Simulation summary

At the HSE12 level, ZrO₂ in P4₂/nmc, no. 137 shows a calculated energy gap of 6.22 eV. In the lab, ZrO2 (P42/nmc) shows a band gap of 5.8 eV (tetragonal).
According to HSE06+D3, 3R-CuAlO₂ has a calculated energy gap of 3.59 eV.
At the DFT-LDA level, HfNbP in P6̄2m, no. 189 shows a calculated energy gap of 0.00 eV.
At the r2SCAN+rVV10 level, C₁₀H₈O₆Zn in C2/c, no. 15 shows a calculated energy gap of 2.61 eV.
At the r2SCAN+rVV10 level, Sc₂HCl₃ in C2/m, no. 12 shows a calculated energy gap of 0.00 eV.
At the HSE level, CuSbAs₂ in I4̄2d, no. 122 shows a calculated energy gap of 0.00 eV.
At the DD-RSH-CAM level, CB₄Cl₆O in R3m, no. 160 (at a pressure of 1 GPa) shows a calculated energy gap of 7.22 eV.
According to HISS, ordered Hg₀.₅Cd₀.₅S₀.₇₅Te₀.₂₅ in R3m, no. 160 has a calculated energy gap of 0.22 eV.
According to evGW@r2SCAN, K2TeBr6 in I4/m has a calculated energy gap of 4.18 eV. Experiment gives K2TeBr6 (P21/c) an optical gap of 2.17 eV (optical).
At the r2SCAN+U level, Zn₂WO₄ in C2/c, no. 15 shows a calculated energy gap of 1.48 eV.
According to rSCAN, CsKPdH₂ in R3m, no. 160 (using the CsRbPdH₂ cell parameters) has a calculated energy gap of 2.03 eV.
At the DD-RSH-CAM with spin-orbit coupling level, LaAgZnAs2 in P21/m shows a calculated energy gap of 0.50 eV.